compound & symmetry & theory & result & measured \\
\hline
Np$_{2}$Tl$_{2}$O$_{7}$ & C2/m, no. 12 & HSE06 & calculated smallest direct band-gap energy E$_{g}$,dir 2.74 eV & - \\
Sr2Cu(SeO3)3 & P-1 & HSE06 & calculated smallest direct band-gap energy E$_{g}$,dir 3.75 eV & - \\
AlSiCN & P3m1, no. 156 & HSE06 & calculated smallest direct band-gap energy E$_{g}$,dir 4.21 eV & - \\
HfNa$_{2}$Si$_{2}$O$_{7}$ & P$\bar{1}$, no. 2 & HSE06 & calculated smallest direct band-gap energy E$_{g}$,dir 6.48 eV; calculated energy gap including spin-orbit interaction 6.48 eV; calculated minimum vertical band gap in the presence of SOC 6.48 eV & - \\
InZnAsS & R3m, no. 160 & HSE06+D3 & calculated smallest direct band-gap energy E$_{g}$,dir 0.96 eV; crystal density 5.07 g cm⁻³; decomposition energy ΔE$_{d}$ (compound minus competing phases) 110 meV atom⁻¹ & - \\
KFeO2 & Pna21 & HSE06 & calculated smallest direct band-gap energy E$_{g}$,dir 4.78 eV; crystal density 3.24 g cm⁻³; decomposition energy ΔE$_{d}$ (compound minus competing phases) -79 meV atom⁻¹ & - \\
IrSiP & Pmn21 & HSE06 & calculated smallest direct band-gap energy E$_{g}$,dir 1.14 eV & - \\
C$_{6}$H$_{6}$Br$_{3}$N & P2$_{1}$/m, no. 11 & HSE06 & calculated smallest direct band-gap energy E$_{g}$,dir 4.52 eV; calculated energy gap including spin-orbit interaction 4.51 eV & - \\
C$_{14}$H$_{18}$N$_{2}$S$_{6}$ & P$\bar{1}$, no. 2 & HSE06 & calculated smallest direct band-gap energy E$_{g}$,dir 1.79 eV; calculated energy gap including spin-orbit interaction 1.67 eV & - \\
platinum disulfide & P$\bar{3}$m1, no. 164 & HSE06+D3 & calculated smallest direct band-gap energy E$_{g}$,dir 1.42 eV; crystal density 8.42 g cm⁻³; decomposition energy ΔE$_{d}$ (compound minus competing phases) -47 meV atom⁻¹ & density = 7.66 g/cm³ (hexagonal, powder) \\
TiSc$_{2}$O$_{5}$ & Cmc2$_{1}$, no. 36 & r2SCAN & calculated smallest direct band-gap energy E$_{g}$,dir 3.75 eV & - \\
Sr$_{3}$GeAs$_{4}$ & Pnma, no. 62 & HSE06 & calculated smallest direct band-gap energy E$_{g}$,dir 1.23 eV; calculated energy gap including spin-orbit interaction 1.18 eV & - \\
SrIn2O4 & Pnma & r²SCAN0 & calculated smallest direct band-gap energy E$_{g}$,dir 4.83 eV & band gap = 3.67 eV (orthorhombic, powder, diffuse reflectance) \\
Zr$_{5}$Y$_{2}$O$_{13}$ & R3, no. 146 & HSE06 & calculated smallest direct band-gap energy E$_{g}$,dir 5.54 eV; calculated energy gap including spin-orbit interaction 5.49 eV & - \\
Fe$_{4}$OF$_{7}$ & Cm, no. 8 & HSE06 & calculated smallest direct band-gap energy E$_{g}$,dir 2.15 eV & - \\
TaCaRbS$_{4}$ & P2$_{1}$/m, no. 11 & HSE06 & calculated smallest direct band-gap energy E$_{g}$,dir 3.43 eV; calculated energy gap including spin-orbit interaction 3.37 eV; calculated minimum vertical band gap in the presence of SOC 3.43 eV & - \\
LiMn(PO4)(OH) & P-1 & HSE06 & calculated smallest direct band-gap energy E$_{g}$,dir 2.67 eV & - \\
Sn$_{2}$Na$_{2}$O$_{3}$ & I2$_{1}$3, no. 199 & HSE06 & calculated smallest direct band-gap energy E$_{g}$,dir 0.65 eV & - \\
C$_{16}$H$_{10}$Br$_{2}$F$_{4}$N$_{2}$ & P$\bar{1}$, no. 2 & HSE06 & calculated smallest direct band-gap energy E$_{g}$,dir 3.89 eV; calculated energy gap including spin-orbit interaction 3.75 eV & - \\
CaY2Te4 & Fd-3m & HSE06 & calculated smallest direct band-gap energy E$_{g}$,dir 2.32 eV & - \\
Ga$_{3}$Zn$_{7}$Cs$_{4}$Sb$_{13}$ & R3c, no. 161 & HSE06 & calculated smallest direct band-gap energy E$_{g}$,dir 0.69 eV & - \\
Pb$_{3}$Zn$_{3}$TeO$_{14}$P$_{2}$ & P321, no. 150 & HSE06 & calculated smallest direct band-gap energy E$_{g}$,dir 4.90 eV; calculated energy gap including spin-orbit interaction 4.45 eV; calculated minimum vertical band gap in the presence of SOC 4.66 eV & band gap = 4.9 eV (trigonal) \\
Hg$_{2}$SrO$_{2}$Cl$_{2}$ & P2$_{1}$/c, no. 14 & HSE06 & calculated smallest direct band-gap energy E$_{g}$,dir 3.14 eV; calculated energy gap including spin-orbit interaction 3.05 eV; calculated minimum vertical band gap in the presence of SOC 3.10 eV & - \\
TaPCl$_{10}$ & P$\bar{1}$, no. 2 & r²SCAN+rVV10 & calculated smallest direct band-gap energy E$_{g}$,dir 3.04 eV; calculated energy gap including spin-orbit interaction 2.95 eV & - \\